Within r2SCAN meta-GGA, orthorhombic Yb₂O₂(CO₃) (space group Cmcm, no. 63) is found to have an abs(m_spin) on Yb (SOC) of 0.84 Bohr magnetons.
tetragonal MgGa₂Te₄ (space group P4̄2m, no. 111) was studied in HSE06 hybrid DFT, where its calculated minimum direct energy gap equals 1.475 eV.
Within r2SCAN meta-GGA, tetragonal Rh₂HfGa (space group I4/mmm, no. 139) is found to have an interband part of Im ε(ω) at a photon energy of 3 eV of 16 and an interband part of Im ε(ω) at a photon energy of 5 eV of 14.
triclinic VMo₃Au₂ (space group P1, no. 1) was studied in PET-MAD-S 1.6 (machine-learned potential), where its GH equals 45.79 GPa, its Hill Young's modulus EH equals 126.9 GPa, its ν_VRH equals 0.386, its longitudinal wave velocity of the polycrystalline aggregate equals 4.400 km s⁻¹, its transverse sound velocity vt of the polycrystalline aggregate equals 1.898 km s⁻¹ and its Debye temperature from elastic constants equals 253.6 K.
Within r2SCAN meta-GGA, 119Sn Mössbauer spectroscopy of orthorhombic InSn₅ (space group Cmmm, no. 65) is found to have an average isomer shift relative to CaSnO₃ or SnO₂ of 2.90 mm/s.
Within vdW-DF3-opt2, pyrophanite (MnTiO₃) (space group R3̄, no. 148) (remark: without LO-TO splitting) is found to have a highest phonon wavenumber at q = 0 (without LO–TO splitting) of 628 cm⁻¹. Measurements on it find a highest zone-centre phonon of 684 cm⁻¹ (ilmenite, ceramic, 300 K, Raman spectroscopy).
rhombohedral Ca₃GeN₃ (space group R3̄, no. 148) (at T = 600 K) was studied in r2SCAN meta-GGA, where its frequency ω at which the normalized cumulative κL of 100 nm grains reaches 50% equals 82 cm⁻¹ and its frequency ω at which the normalized cumulative κL of 100 nm grains reaches 90% equals 209 cm⁻¹.
Within r²SCAN+U, monoclinic Na₂Sr₂NpO₆ (space group C2/m, no. 12) is found to have an electron occupation of the 6d subshell per neptunium atom of 1.7, a normalized first moment of the occupied Np 6d projected density of states about the VBM of -2.74 eV, an electron occupation of the 5f subshell per neptunium atom of 3.6, a normalized first moment of the occupied Np 5f projected density of states about the VBM of -1.07 eV, an electron occupation of the 2p subshell per oxygen atom of 4.9 and a normalized first moment of the occupied O 2p projected density of states about the VBM of -1.59 eV.